Calculated properties

CaMgSe₂ in P4/mmm, no. 123 | r²SCAN | lattice vibrational entropy at 50 K: 16.4 J/(mol K) | lattice vibrational entropy at 100 K: 52.4 J/(mol K) | lattice vibrational entropy at 200 K: 108.4 J/(mol K) | lattice vibrational entropy at 298 K: 145.2 J/(mol K) | lattice vibrational entropy at 600 K: 213.2 J/(mol K) | lattice vibrational entropy at 1000 K: 263.6 J/(mol K)
PdAuAgSn2 in P3m1 | PBEsol+DMFT | Sommerfeld parameter γ: 3.605 mJ/(mol K²)
OsI₂Cl₈ in C2/m, no. 12 | r2SCAN+rVV10 | energy above the convex hull: 20 meV per atom | E_coh per atom: 2.48 eV per atom | N(EF): 0.05 per eV per atom | bare Sommerfeld coefficient: 1.3 mJ/(mol K²) | crystallographic density Dx: 3.74 g/cm^3 | formation enthalpy with spin-orbit coupling: -0.486 eV per atom
Y5Bi4P in I4/m | r2SCAN+rVV10 | energy above the convex hull: 50 meV per atom | E_coh per atom: 4.78 eV per atom | N(EF): 0.13 per eV per atom | bare Sommerfeld coefficient: 3.0 mJ/(mol K²) | crystallographic density Dx: 7.41 g/cm^3 | formation enthalpy with spin-orbit coupling: -1.228 eV per atom
Pb₂WO₅ in C2/m, no. 12 | r²SCAN | lattice vibrational entropy at 50 K: 46.4 J/(mol K) | lattice vibrational entropy at 100 K: 103.2 J/(mol K) | lattice vibrational entropy at 200 K: 188.0 J/(mol K) | lattice vibrational entropy at 298 K: 248.0 J/(mol K) | lattice vibrational entropy at 600 K: 371.2 J/(mol K) | lattice vibrational entropy at 1000 K: 468.0 J/(mol K)
magnesium tetraphosphide (MgP4) in P2₁/c, no. 14 | r²SCAN | isochoric molar heat capacity at 50 K: 15.5 J/(mol K) | isochoric molar heat capacity at 100 K: 46.5 J/(mol K) | isochoric molar heat capacity at 200 K: 87.5 J/(mol K) | isochoric molar heat capacity at 298 K: 104.5 J/(mol K) | isochoric molar heat capacity at 600 K: 119.0 J/(mol K) | isochoric molar heat capacity at 1000 K: 122.5 J/(mol K)
K3SiTe3 in C2/m | r2SCAN+rVV10 | lattice vibrational entropy at 50 K: 63.0 J/(mol K) | lattice vibrational entropy at 100 K: 142.1 J/(mol K) | lattice vibrational entropy at 200 K: 244.3 J/(mol K) | lattice vibrational entropy at 298 K: 310.1 J/(mol K) | lattice vibrational entropy at 600 K: 429.1 J/(mol K) | lattice vibrational entropy at 1000 K: 517.3 J/(mol K)
NbAlB in Cmcm, no. 63 | r²SCAN | energy above the convex hull: 84 meV per atom | E_coh per atom: 5.99 eV per atom | N(EF): 0.38 per eV per atom | bare Sommerfeld coefficient: 2.70 mJ/(mol K²) | crystallographic density Dx: 5.73 g/cm^3
Cu₃Nb₂O₈ in P1̄, no. 2 | r²SCAN | isochoric molar heat capacity at 50 K: 47 J/(mol K) | isochoric molar heat capacity at 100 K: 112 J/(mol K) | isochoric molar heat capacity at 200 K: 200 J/(mol K) | isochoric molar heat capacity at 298 K: 247 J/(mol K) | isochoric molar heat capacity at 600 K: 299 J/(mol K) | isochoric molar heat capacity at 1000 K: 315 J/(mol K)
magnesium metagermanate (MgGeO3) in R32, no. 155 | PET-OMAD-S (machine-learned potential) | lowest zone-centre optic mode frequency (negative when imaginary): 205.5 cm⁻¹ | average linear thermal expansion coefficient at 300 K: 8.856 ppm/°C | mean Gruneisen parameter ⟨γ⟩ (300 K): 1.558 | molar heat capacity at constant pressure and 300 K: 91.00 J/(mol K) | third-law entropy at 298.15 K: 71.50 J/(mol K) [lab value: MgGeO3 (R-3): linear thermal expansion coefficient 7.77 10⁻⁶/K (333 K, X-ray powder diffraction); MgGeO3 (phase not stated): standard entropy 70.5 J/(mol K) (298 K)]
Sc₄Ni₂PdAg in R3̄m, no. 166 | r²SCAN | energy above the convex hull: 38 meV per atom | E_coh per atom: 4.54 eV per atom | N(EF): 0.64 per eV per atom | bare Sommerfeld coefficient: 12.16 mJ/(mol K²) | crystallographic density Dx: 6.14 g/cm^3
Sc₄SbTe₃ in Cmmm, no. 65 | r2SCAN+rVV10 | energy above the convex hull: 49 meV per atom | E_coh per atom: 4.67 eV per atom | N(EF): 0.61 per eV per atom | bare Sommerfeld coefficient: 11.44 mJ/(mol K²) | crystallographic density Dx: 5.63 g/cm^3 | formation enthalpy with spin-orbit coupling: -1.268 eV per atom
Ag₂MnV₂Se₆ in C2/m, no. 12 | r²SCAN | energy above the convex hull: 37 meV per atom | E_coh per atom: 3.69 eV per atom | N(EF): 0.10 per eV per atom | bare Sommerfeld coefficient: 2.5 mJ/(mol K²) | crystallographic density Dx: 5.48 g/cm^3
Hf3AlB8 in P6/mmm | r2SCAN, quasi-harmonic to first order, at constant pressure, with the electrons' part, if any | heat capacity at constant pressure at 300 K (r2SCAN): 196 J/(mol K)
Ti₂FeRh₉ in P4/mmm, no. 123 | r²SCAN | energy above the convex hull: 7 meV per atom | E_coh per atom: 5.74 eV per atom | N(EF): 0.74 per eV per atom | bare Sommerfeld coefficient: 20.9 mJ/(mol K²) | crystallographic density Dx: 10.82 g/cm^3
NiCu3 in Pnma | r²SCAN | energy above the convex hull: 29 meV per atom | E_coh per atom: 4.05 eV per atom | N(EF): 0.48 per eV per atom | bare Sommerfeld coefficient: 4.48 mJ/(mol K²) | crystallographic density Dx: 9.29 g/cm^3